First-principles data

1. anti-bixbyite Mg$_{3}$P$_{2}$: r2SCAN + spin-orbit coupling valence-band spin-orbit splitting Δ$_{SO}$ 0.051 eV, SOC-induced valence-band spin splitting 0.00 meV, linear spin-splitting coefficient for holes 0.00 eV Å, spin-splitting energy ΔE (CB) 0.00 meV, SOC-induced spin-splitting parameter α (conduction band) 0.00 eV Å
2. TaNbC (Pnma): r2SCAN 400–700 nm absorption cross section per volume of a sphere in water in the small-particle limit 12 μm²/μm³, 700–1350 nm absorption cross section per volume of a sphere in water in the small-particle limit 4.1 μm²/μm³
3. Sr2Ag4InAl3 (P-4m2): r2SCAN bare Drude plasma energy 5.29 eV, smallest principal value of unscreened ħω_p 4.03 eV, lowest plasmon energy 9.71 eV, plasmonic quality factor −ε$_{1}$/ε$_{2}$ at 633 nm 1.1, absorptance averaged over the solar spectrum in the opaque limit 27 %, visible light transmission (VLT) through a 10 nm film 36 %
4. BaNbSbO6 (P-31c), Ba vacancy, in the growth that favours it most: r2SCAN with HSE06 band edges (remark: further charges may be stable) formation energy for E$_{F}$ in the middle of the band gap 3.14 eV
5. Ag2Mo3O9(SeO3) (P21/c): r2SCAN electron effective mass for density of states calculations 6.6 m0, effective density of states in the conduction band at 300 K 4.2e+20 cm⁻³, energy distance from the lowest conduction band to the next 0.00 eV, valence-band hole effective mass 3.4 m0, density-of-states mass m$_{d}$* for holes 6.5 m0, effective density of states for holes at T = 300 K 4.2e+20 cm⁻³
6. KNa2SbF6 (R3): r2SCAN shifted to the HSE06 gap n$_{o}$(589 nm) 1.55, refractive index at 589 nm for light polarized along c 1.51
7. Sr2Ru0.267Rh0.733O4 (I4/mmm), random alloy: r2SCAN formation energy per atom -2.27 eV atom⁻¹
8. Sr4RhNbO8 (Cmmm), electrons: r2SCAN + spin-orbit coupling thermopower at 900 K for a doping level of 1e+18 cm⁻³ -597 μV K⁻¹, thermopower at 900 K for a doping level of 1e+19 cm⁻³ -398 μV K⁻¹, thermopower at 900 K for a doping level of 1e+20 cm⁻³ -202 μV K⁻¹, thermopower at 900 K for a doping level of 1e+21 cm⁻³ -55 μV K⁻¹
9. VTl$_{2}$F$_{4}$ (I4/mmm), biaxially strained by +1.6% in the (001) plane: r2SCAN lowest zone-center optical phonon frequency (negative if imaginary) 32.34 cm^-1
10. LiMgZrAu (F$\bar{4}$3m): PET-OMAD-S+D3(BJ) (machine-learned potential) longitudinal sound velocity v$_{l}$ (polycrystalline) 4.619 km s⁻¹, shear sound speed (polycrystalline) 2.548 km s⁻¹, θ$_{D}$ from the mean sound velocity 330.7 K
11. hcp Ir (P63/mmc), +3.6% biaxial strain in the (11-20) plane: MEAM (force field) (remark: without LO-TO splitting) highest phonon wavenumber at q = 0 (without LO–TO splitting) 232 cm^-1
12. HgCd3As2I3 (Pa-3): HSE06 average volume per atom 31.8 Å³ per atom
13. Na$_{3}$LaO$_{3}$ (P$\bar{3}$1m): r2SCAN formation energy per atom -2.12 eV atom⁻¹
14. K$_{2}$LiVBr$_{6}$ (C2/m): r2SCAN+U+rVV10 shifted to the HSE06 gap n$_{∞}$ 1.84, high-frequency relative permittivity 3.40, index of refraction at 589 nm 1.91, long-wavelength birefringence 0.043, 589 nm birefringence 0.062, ν$_{d}$ 13
15. Rb5IBr4 (Immm): r2SCAN+rVV10 electron effective mass for density of states calculations 0.37 m0, effective density of states in the conduction band at 300 K 5.7e+18 cm⁻³, energy distance from the lowest conduction band to the next 1.12 eV, valence-band hole effective mass 2.9 m0, density-of-states mass m$_{d}$* for holes 4.6 m0, effective density of states for holes at T = 300 K 2.5e+20 cm⁻³
16. SbAs (R3m): vdW-DF-cx a-axis lattice constant 4.064 angstrom, c-axis lattice parameter 10.642 angstrom; vs experiment: a = 4.066, c = 10.889 Å (single crystal, 295 K, single-crystal X-ray diffraction)
17. zinc-blende ZnSe, migration of the P interstitial, q = +1: r2SCAN (remark: this method missed its lab check) 3D migration barrier 0.73 eV
18. scheelite HfGeO$_{4}$: r2SCAN average static dielectric constant 16.0, average polar optical phonon (POP) energy 72 meV, ⟨ħω_ph⟩ 51 meV
19. C$_{17}$H$_{13}$N$_{3}$O$_{2}$S (P$\bar{1}$): r2SCAN+rVV10 hole eff. mass (a direction) 3.8 m0
20. Mn6RhAl (Amm2): r2SCAN theoretical density 6.67 g/cm^3, energy above the lowest-energy combination of other phases 64 meV/atom, E$_{coh}$ 3.78 eV atom⁻¹, electronic DOS g(E$_{F}$) 0.48 per eV per atom
21. Mo3Sb (Pm-3n): WC lowest zone-center optical phonon frequency (negative if imaginary) 99.43 cm^-1
22. ordered Ta$_{0.5}$Nb$_{1.5}$Ni (Amm2): r2SCAN+SOC average volume per atom 15.4 Å³ per atom
23. zircon-type ScAsO$_{4}$, $\mathrm{Sc_{i}}$, under the most favorable growth conditions for the defect: r2SCAN with HSE06 band edges formation energy at the VBM for charge state +3 -4.67 eV, formation energy at the VBM for charge state +1 1.53 eV, formation energy at the VBM for charge state 0 5.99 eV, formation energy at the VBM for charge state -1 10.12 eV
24. BaLaRh$_{4}$ (F$\bar{4}$3m): r2SCAN energy below which phonons contribute half of the electrical resistivity at 77 K 11 meV